Computed values

According to DFT (r2SCAN), CaPt4Ge12 [No. 204] has a formation energy per atom of -0.32 eV/atom.
According to DFT (r2SCAN), the 119Sn Mössbauer resonance in Heusler LiNi2Sn has a Sn IS vs. CaSnO3 or SnO2 of 1.38 mm/s and a quadrupole splitting ΔE_Q of Sn of 0.00 mm/s.
According to hybrid DFT (HSE06), a C–P defect pair (CSi–PSi) in 4H-SiC has a binding energy for Fermi energy at the valence band edge (energy cost of separating the pair) of -0.01 eV, a binding energy for Fermi energy at mid-gap (energy cost of separating the pair) of -0.01 eV, a binding energy for Fermi energy at the conduction band edge (energy cost of separating the pair) of 0.33 eV and a binding energy for neutral pair from neutral constituents (energy cost of separating the pair) of 0.13 eV.
At the DFT (r2SCAN) level, Zr2AuN [No. 63] shows a mean net atomic charge of Zr from Bader analysis of 1.65 e, a mean net atomic charge of Au from Bader analysis of -1.31 e and a mean net atomic charge of N from Bader analysis of -1.99 e.
According to r²SCAN+rVV10, fcc Cu(100) grown on scheelite-type CaZnF4(001) has a minimum atom–atom distance between film and substrate of 2.18 Å and a potential step due to the interface dipole of 0.450 eV.
According to DFT (r2SCAN), Zr2Ni9Ga [P4/mmm] has a product of resistivity and electron mean free path along the least favourable axis of 41.9 ×10⁻¹⁶ Ω m² and a transport spin polarisation of 17 %.
At the DFT (r2SCAN) level, NASICON-type NaZr2(PO4)3 (for T = 300 K) shows a frequency ω at which the normalized cumulative κ_L reaches 50% of 63 cm⁻¹ and a frequency ω at which the normalized cumulative κ_L reaches 90% of 244 cm⁻¹.
At the DFT (r2SCAN) level, Sr3Ga3Ge2TaO14 [No. 150] (for T = 300 K) shows a lattice contribution to the thermal conductivity along a within one grain of size 100 nm of 1.3 W/(m K), a κ_L along b in a single 100 nm grain of 1.3 W/(m K) and a κ_L ∥ c (within one 100 nm grain) of 1.9 W/(m K).
According to DFT (r2SCAN), MgIn2P2 [No. 194] (for T = 300 K) has a frequency ω at which the normalized cumulative κ_L reaches 50% of 48 cm⁻¹ and a frequency ω at which the normalized cumulative κ_L reaches 90% of 136 cm⁻¹.
According to r²SCAN+rVV10, Fr4AuCl3 [No. 65] has an electron effective mass of 0.60 m_0.
At the DFT (r2SCAN) level, ordered Mg0.75Zn0.25O [No. 47] (for T = 300 K) shows a median free path ℓ of the phonons that carry heat of 110 nm, a v_median of heat-carrying phonons of 5.1 km/s and a median phonon scattering time for heat-carrying modes of 15 ps.
At the hybrid DFT (HSE06) level, a Fe dopant on a Ga site (FeGa) in beta-Ga2O3 [No. 12] (remark: another spin is within 0.1 eV) shows a M_tot (q = +1) of 4 μB.
At the PET-MAD-S 1.6 (machine-learned potential) level, Y2SnN [No. 194] shows a min. optical phonon freq. at Γ (imag. as negative) of 53.13 cm⁻¹.
At the r²SCAN+rVV10 level, Sc2OCl2 [No. 12] shows an electron effective mass of 6.10 m_0.
According to DFT (r2SCAN), TiIr4Zn2In [No. 123] has a cell volume per atom of 14.6 Å³ per atom.
According to DFT (r2SCAN), Na2CuAlP2 [No. 72] has a zz component of the P electric-field-gradient tensor in its principal axis system of 0.62 ×10²¹ V/m² and an electric field gradient asymmetry η at the phosphorus nucleus of 0.98.
At the vdW-DF2 level, ZrTaV4 [F-43m] (1 + 1 superlattice) shows a compression modulus of 154 GPa.
Experimentally, MgS (Fm-3m) has a volume of 17.61 Å³/atom (diffraction). According to DFT-PBEsol, MgS [F-43m] has a cell volume per atom of 22.6 Å³ per atom.
According to PET-OMat-S (machine-learned potential), Zn6In2N [Fm-3m] has a cell volume per atom of 16.5 Å³ per atom.
According to DFT (r2SCAN), MgRh4Al3 [No. 65] (under biaxial strain of +1.5% in the (001) plane) has a cell volume per atom of 13.8 Å³ per atom.
At the DFT (r2SCAN) level, SrAuGa [No. 194] shows a N(E_F) with SOC of 0.55 per eV per atom.
At the DFT (r2SCAN) level, ordered Ga0.5Al0.5Sb [No. 25] shows a cell volume per atom of 29.2 Å³ per atom.
At the r²SCAN+rVV10 with HSE06 band edges level, a Se dopant on a Te site (SeTe) in InTe [No. 160] (3a position (0, 0, 0.28), optimal growth conditions for forming this defect) shows a defect formation energy of the 0 charge state for E_F at the valence band edge of 0.08 eV and a defect formation energy of the -2 charge state for E_F at the valence band edge of 2.65 eV.
According to r²SCAN with HSE06 band edges, P on S's site in Ag10Si3S11 [P-1] (site 2i at 0.28 0.16 0.61, in the growth that favours it most) (remark: further charges may be stable) has a defect formation energy of the -1 charge state for E_F at the valence band edge of 1.85 eV.
According to DFT (r2SCAN), CeNd5N6 [C2/m] has a Ce–N nearest-neighbor distance of 2.48 Å and a Nd–N nearest-neighbor distance of 2.55 Å.
At the DFT (r2SCAN) level, Ba2PmBiO6 [C2/m] shows an average atomic basin volume of barium from Bader analysis of 24.0 Å³, an average atomic basin volume of promethium from Bader analysis of 15.4 Å³, an average atomic basin volume of bismuth from Bader analysis of 12.2 Å³ and an average atomic basin volume of oxygen from Bader analysis of 15.0 Å³.
At the optB88-vdW level, Mg5MnPt6 [Immm] (remark: not the ground state) shows a DOS near E_F (about ±0.4 eV) of 0.257 states/eV per atom, a spin polarization near the Fermi level of -8.37 % and a maximum spin magnetic moment on a single atom of 3.805 μB.
According to r²SCAN+rVV10, C29H20CoN2O3P [No. 5] has a conduction-band density-of-states effective mass of 12 m_0, a conduction band effective density of states N_c at 300 K of 1e+21 cm⁻³, a gap to the next-higher conduction band of 0.23 eV, a m_dh* of 14 m_0, a N_v at 300 K of 1.3e+21 cm⁻³ and an energy spacing of the two uppermost valence bands of 0.12 eV.
According to DFT (r2SCAN), Ti6AuAl5 [P2/m] has a DOS at E_F of 0.55 per eV per atom.
According to r²SCAN+rVV10, C24H26N4Ni2O16 [P-1] has a net magnetic moment μ of 0.00 μB/atom.
At the r²SCAN + SOC level, NbFeNiAl [No. 216] shows an orbital magnetic moment of iron with spins along the a axis of 0.012 μB and an orbital magnetic moment of nickel with spins along the a axis of 0.038 μB.
At the DFT (r2SCAN) level, MgPt2Ag [No. 139] shows a CIE 1976 lightness of 80, a CIELAB a* of 3, a yellowness (b*) of 5 and a CIELAB chroma C* of 5.